Calculated properties

Within PET-OMAD-S (machine-learned potential), Sn₂Ag (Fm3̄m) (+1.6% biaxial strain parallel to (111)) is found to have a minimum optical phonon frequency ω_min at the Γ point (imaginary modes negative) of 92.69 1/cm. Within r2SCAN, Bi₂Zr₅ (C2/c) is found to have a 4d-projected electron count per Zr site in the occupied bands of 3.1, an occupied Zr 4d band center relative to the Fermi level of -1.46 eV, a 6s-projected electron count per Bi site in the occupied bands of 1.6, an occupied Bi 6s band center relative to the Fermi level of -11.65 eV, a 6p-projected electron count per Bi site in the occupied bands of 3.6 and an occupied Bi 6p band center relative to the Fermi level of -3.50 eV. Within PBEsol, rubidium lithium molybdate (P6₃) (remark: doubtful) is found to have an average electron effective mass of 5.07 m_0. Within r2SCAN, Au₂RhMn (P4/mmm) is found to have a real relative permittivity (n² − k²) at 633 nm of -1.9 and an imaginary part of the dielectric function at 633 nm of 29. Within optB86b-vdW+U, a substitutional Ba impurity at the K site (Ba_{K}) (12-fold site) in glaserite-type V₂ScK₃O₈ (doped with 16.7% barium) is found to have a total spin magnetic moment of the cell of 1 μ_B and a largest local magnetic moment (spin contribution) of 0.374 μ_B. Within r2SCAN, triiron aluminide (R3̄m) is found to have a ħω_p of 5.09 eV, an rms band velocity at the Fermi level of 5.18 ×10⁵ m/s, a ρ_0 × λ of 11.4 ×10⁻¹⁶ Ω m², a lowest plasma frequency ω_p of 4.88 eV, a highest plasma frequency ω_p in any direction of 5.49 eV and an electrical resistivity times electron mean free path (ρ·λ) for transport along the best axis of 9.84 ×10⁻¹⁶ Ω m². Within r2SCAN, Sc₃Y₂SiTe₅ (C2/m) is found to have a mean nearest-neighbour (NN) distance of scandium for a coordination number of 6 of 2.947 Å and a mean nearest-neighbour (NN) distance of yttrium for a coordination number of 6 of 2.994 Å. Within r²SCAN + spin-orbit coupling, Ca2MnNi4As3 (P-4m2) is found to have a magnetocrystalline anisotropy constant of 0.072 MJ/m³ and a magnetic anisotropy ΔE of 0.072 meV per magnetic atom. Al₂Pd₈B (C2/m) was studied in r2SCAN, where its 4d-projected electron count per Pd site in the occupied bands equals 9.3, its occupied Pd 4d band center relative to the Fermi level equals -2.99 eV, its 3p-projected electron count per Al site in the occupied bands equals 2.0, its occupied Al 3p band center relative to the Fermi level equals -3.82 eV, its 2p-projected electron count per B site in the occupied bands equals 2.3 and its occupied B 2p band center relative to the Fermi level equals -4.38 eV. In the lab, Mo3Na2Te3O16 (C2) shows a band gap of 2.95 eV. Within GW (G0W0@r²SCAN), Mo₃Na₂Te₃O₁₆ (C2) is found to have a calculated lowest direct bandgap of 4.55 eV, a QP renormalization factor Z_VBM of 0.76, a CBM quasiparticle weight Z of 0.77, a calculated band gap including spin-orbit coupling of 4.40 eV and a calculated spin-orbit-corrected direct band-gap energy of 4.54 eV. Within PBEsol, Li₂PdBa (R3̄m) (using the BaPdAg₂ cell parameters) is found to have a ρλ figure of merit for basal-plane transport of 24.42 10⁻¹⁶ Ω m² and a ρλ product along [001] of 29.20 10⁻¹⁶ Ω m². Within MACE-MPA-0 (machine-learned potential), Sb₂O₂Se (I4/mmm) is found to have an elastic stiffness constant C11 of 134.4 GPa, an elastic stiffness constant C12 of 86.78 GPa, an elastic stiffness constant C13 of 43.63 GPa, an elastic stiffness constant C33 of 126.9 GPa and an elastic stiffness constant C44 of -19.30 GPa. Within HSE06, ScLiI₄ (C2/m) is found to have a calculated E_g (1L) of 2.60 eV. La2Rh4AsP3 (P-4m2) was studied in r2SCAN (remark: metallic, and in good metals electrons carry most of the heat), where its K/μ equals 2.53, its P-wave velocity V_P equals 5.26 km s⁻¹, its transverse speed of sound equals 2.67 km s⁻¹, its average sound speed v_avg equals 3.00 km s⁻¹, its Debye temperature equals 344 K and its κ_L,min equals 0.88 W/m·K. Within r²SCAN+rVV10, CoY₇I₁₂ (R3̄) is found to have a V_zz at the Co nucleus of -0.65 ×10²¹ V/m², a η_Q(Co) of 0.00, an unsigned quadrupole coupling constant (QCC) of Co of 6.63 MHz and a highest ν_NQR(Co) of 1.42 MHz. Ba2RhSb (Amm2) was studied in r²SCAN+rVV10, where its density of states at the Fermi level with spin-orbit coupling equals 0.26 per eV per atom. K₂B₄BiPO₁₂ (P1̄) was studied in r2SCAN, where its calculated electronic band gap equals 2.3 eV. Within B3PW91, Cs2TeBr6 (I4/mmm) is found to have a calculated E_g^dir of 3.413 eV. Within r²SCAN+rVV10, InCuGe₂N₄ (I4̄) is found to have a mean atomic volume of 12 Å³ per atom. Within optB86b-vdW, Zr2FeIn (P4/mmm) (remark: doubtful) is found to have an average Fermi velocity of 2.838 10⁵ m/s. Within r2SCAN, Al₂Pd₈Si (C2/m) is found to have a density of electronic states at ε_F of 0.32 per eV per atom. Within r2SCAN, Sr2CaTeO6 (Fm-3m) is found to have a distance to the convex hull of 45 meV per atom, a cohesive energy E_c of 5.07 eV atom⁻¹, a density of 5.19 g/cm³ and a formation energy with SOC of -2.565 eV atom⁻¹. SnAu₃Mg₄ (R3̄m) was studied in r2SCAN, where its density of electronic states at ε_F equals 0.28 per eV per atom. Within HSE06, a native O interstitial (Oᵢ) in yavapaiite-type BaGeP₂O₈ (C2/m) is found to have a (+/0) donor level above the valence band of 1.49 eV, a (+/0) donor level below the conduction band of 5.05 eV, a (0/2−) transition level above the valence band of 3.43 eV and a (0/2−) transition level below the conduction band of 3.11 eV. Within r2SCAN, Ga₈IrZr₂ (P4/mmm) is found to have a L* value of 79, a colour parameter a* of -1, a b* (CIELAB color) of 4 and a chroma C* of 4. Within HSE06 + spin-orbit coupling, p-type transport in Wadsley–Roth Nb₉O₂₅P (I4̄) is found to have a Seebeck coefficient at 300 K and a carrier concentration of 1e+18 cm⁻³ of 642 uV/K, a Seebeck coefficient at 300 K and a carrier concentration of 1e+19 cm⁻³ of 444 uV/K, a Seebeck coefficient at 300 K and a carrier concentration of 1e+20 cm⁻³ of 250 uV/K and a Seebeck coefficient at 300 K and a carrier concentration of 1e+21 cm⁻³ of 80 uV/K. Within r²SCAN+rVV10, melt-quenched amorphous Zr₀.₅₃Hf₀.₃₂Si₀.₁₅O₁.₀₄N₀.₆₄ (remark: a learned potential made the glass) is found to have a mean Born effective charge (BEC) on hafnium atoms of 4.85 e, a mean Born effective charge (BEC) on nitrogen atoms of -3.18 e, a mean Born effective charge (BEC) on oxygen atoms of -2.62 e, a mean Born effective charge (BEC) on silicon atoms of 3.46 e and a mean Born effective charge (BEC) on zirconium atoms of 5.04 e. Within HSE06, MgSc2GeO6 (P-3m1) (-1.6% biaxial strain in the (0001) plane) is found to have a calculated electronic band gap of 1.2 eV. Within r2SCAN, AlAg₂Ti (P4/mmm) is found to have a mean atomic volume of 17 Å³ per atom. WZr₄ (I4/m) (using the Ta₄W cell parameters) was studied in r2SCAN, where its average nearest-neighbor distance ⟨d_NN⟩ equals 2.737 Å and its mean distance between the zirconium site and the 14 closest atoms equals 3.036 Å. Within r²SCAN+rVV10, C₁₇H₁₃CoN₂Se₂ (P1̄) is found to have a formation energy per atom of 0.1 eV atom⁻¹. Experiment gives SrGeTeO6 (P312) a volume of 13.34 Å³/atom (diffraction). Within r2SCAN, SrGeTeO₆ (P312) is found to have a mean atomic volume of 14 Å³ per atom.